Simulation summary

Al-Au-Zn compound Al3Au2Zn (space group P4/mmm, tetragonal) | DFT-r2SCAN | density of states within about 0.2 eV of the Fermi level: 0.260 states/eV per atom | Drude plasma energy (mean over directions): 7.836 eV | Drude plasma energy (in the basal plane): 9.132 eV | Drude plasma energy (along c): 4.176 eV | resistivity times mean free path, ρλ (mean over directions): 10.92 10⁻¹⁶ Ω m² | resistivity times mean free path, ρλ (in the basal plane): 8.165 10⁻¹⁶ Ω m²
CuAu-ordered Ga0.5Al0.5N (space group P-4m2, tetragonal), temperature: 300, carriers: electrons, doping: 19 | AMSET in r2SCAN with spin-orbit coupling | mobility of electrons at 300 K by AMSET: 1084 cm²/(V s) | Seebeck coefficient with 10¹⁹ electrons per cm³ at 300 K by AMSET: -135 μV/K | peak power factor with electrons at 300 K by AMSET: 6.9 μW/(cm K²) [expt.: Ga0.5Al0.5N (alloy, P63mc): electron mobility = 74 cm²/(V s) (film, 4.4e+18 carriers per cm³, n-type, Si-In co-doped)]
Li4Mn3O8 (lithium manganese oxide) (space group R-3m, rhombohedral) | r2SCAN+U | bulk modulus: 118 GPa
La-Au-Zn compound LaAuZn (space group P63/mmc, hexagonal) | DFT-r2SCAN | width of hyperbolic range: 0.00 eV | mean interband ε2 from 800 to 2500 nm: 43
Ca3CuIrO6 (space group C2/c) | r2SCAN shifted to the HSE06 gap | refractive index at long wavelengths: 2.32 | electronic permittivity: 5.40 | refractive index at 589 nm: 2.44 | birefringence at long wavelengths: 0.274 | birefringence at 589 nm: 1.101 | onset of direct absorption at 1 per μm: 1.60 eV
zirconium dodecaboride (space group Fm-3m, cubic) | DFT-r2SCAN (remark: metallic, and in good metals electrons carry most of the heat) | electronic thermal conductivity by Wiedemann Franz at 300 K: 36 W/(m K) | bulk over shear modulus: 1.11 | longitudinal sound speed: 12.1 km/s | transverse sound speed: 7.72 km/s | mean sound speed: 8.48 km/s | Debye temperature: 1275 K | minimum lattice thermal conductivity: 3.9 W/(m K) [expt.: Debye temperature = 970 K (cubic dodecaboride (UB12 type), single crystal, 0 K, calorimetric, relaxation calorimetry)]
SrAl2C2 (strontium aluminum carbide) (space group P-3m1, trigonal) | PET-OMat-S (machine-learned potential) | lowest optical phonon at the zone centre (negative if imaginary): 138.0 cm⁻¹
LaBiO2Se (space group P21/m) | PBEsol+D3(BJ) (remark: doubtful: it includes the strain energy of another functional's geometry) | formation energy: -2.06 eV/atom
MgHgSe2 (magnesium mercury selenide) (space group R3m, rhombohedral) | r2SCAN and r2SCAN+rVV10 | electronic permittivity: 7.18 | ionic permittivity: 5.72 | refractive index: 2.68 | birefringence: 0.187 | reflectance below the gap: 0.208 | electronic polarisability: 17.7 Å³ per formula unit
YPdP (space group P63/mmc), on the lattice of LaPdP | PBEsol+SOC | density of states within about 0.2 eV of the Fermi level: 0.409 states/eV per atom
Ni2Zn3Ge (nickel zinc germanide) (space group Fd-3m, cubic) | DFT-r2SCAN | shear modulus: 55 GPa | Young's modulus: 145 GPa
La2PtAuGa4Al8 (space group I4/mmm) | DFT-r2SCAN | density of states within about 0.4 eV of the Fermi level: 0.216 states/eV per atom | shear modulus (Hill average): 60.65 GPa | Young's modulus (Hill average): 150.4 GPa | elastic constant C11: 156.9 GPa | elastic constant C13: 65.26 GPa | elastic constant C33: 161.3 GPa
CrUI6 (space group C2/m) | r2SCAN+U+rVV10 | magnetisation: 0.22 T
SrZnIn2 (space group Cmcm) | DFT-r2SCAN | quadrupole coupling size (Zn): 5.62 MHz | highest NQR line (Zn): 1.61 MHz
elpasolite-type Rb2NaAlF6, at 300 K | DFT-r2SCAN | cubic forces at classical thermal displacements percent of harmonic: 19 | four phonon percent of heat carrying phonons scattering: 17 | tunnelling percent of conductivity: 6
C7H8N2OS (space group P21/c, monoclinic) | r2SCAN+rVV10 | mean Bader charge (C): 0.35 e | mean Bader charge (H): 0.14 e | mean Bader charge (O): -1.23 e | mean Bader charge (N): -1.33 e | mean Bader charge (S): 0.36 e
ordered K0.5Na0.5BiCl4 (space group P2/m, monoclinic) | r2SCAN + spin-orbit coupling | valence spin splitting: 0.00 meV | valence spin splitting coefficient α: 0.00 eV Å | conduction spin splitting: 0.00 meV | conduction spin splitting coefficient α: 0.00 eV Å
Cu2FeGa3O7 (copper iron gallium oxide) (space group R3m, rhombohedral) | r2SCAN+U+rVV10 | largest atomic moment: 3.59 μB | magnetisation: 0.00 T | lead of parallel spins over the best other order: -394 meV per magnetic atom
NiCrSe4 (nickel chromium selenide) (space group C2/m, monoclinic) | r2SCAN+rVV10 | nearest neighbours (Ni–Se): 2.39 Å | nearest neighbours (Cr–Se): 2.47 Å
K3NpZr2S6 (potassium neptunium zirconium sulfide) (space group C2/m, monoclinic) | DFT-r2SCAN | electrons per atom (filled shells, S 3p): 4.8 | band centre from the Fermi level (filled shells, S 3p): -4.23 eV
Li4Mn3SnO8 (lithium manganese tin oxide) (space group C2/m, monoclinic) | DFT-HSE06 | calculated band gap with spin-orbit coupling: 2.10 eV
MoPd4 (space group I4/m) | DFT-r2SCAN | interband ε2 (3 eV): 20 | interband ε2 (5 eV): 6.1
ordered SrGa3.5Al0.5 (space group P-4m2, tetragonal) | DFT-r2SCAN | resistivity times mean free path along worst axis: 66.7 ×10⁻¹⁶ Ω m²
InMo3Se3 (indium molybdenum selenide) (space group P63/m, hexagonal) | HSE06 + spin-orbit coupling | undoped conductivity over relaxation time (300 K): 64 ×10¹⁸ per Ω m s | undoped conductivity over relaxation time (600 K): 73 ×10¹⁸ per Ω m s | undoped conductivity over relaxation time (900 K): 74 ×10¹⁸ per Ω m s